Reported measurements

## KZr2(AsO4)3 (NaZr2(PO4)3 type, R-3c, hexagonal axes, 108 atoms per cell, X-ray diffraction)
Measured results
unit-cell volume: 1722 Å³, or 15.95 Å³ per atom

## Be4B (P4/nmm, Z = 2, diffraction)
Measured results
unit-cell volume: 80.02 Å³, or 8.00 Å³ per atom

## NaClO3 (cubic, P213, 20 atoms per cell)
Measured results
unit-cell volume: 285.3 Å³, or 14.26 Å³ per atom

## GaH12C4NCl4 (Pbcm, 88 atoms per cell, 100 K, diffraction)
Measured results
unit-cell volume: 1129 Å³, or 12.83 Å³ per atom

## K2PtCl6 (Fm-3m, Z = 4, 100 K, diffraction)
Measured results
unit-cell volume: 905.1 Å³, or 25.14 Å³ per atom

## SmFeSi (PbFCl type, P4/nmm, Z = 2)
Measured results
unit-cell volume: 110.8 Å³, or 18.47 Å³ per atom

## MgAl2O4 (spinel, Fd-3m, 56 atoms per cell)
Measured results
unit-cell volume: 528.3 Å³, or 9.43 Å³ per atom

## CsCdF3 (cubic perovskite, Pm-3m, Z = 1, 300 K, synchrotron powder x-ray diffraction)
Measured results
unit-cell volume: 89.13 Å³, or 17.83 Å³ per atom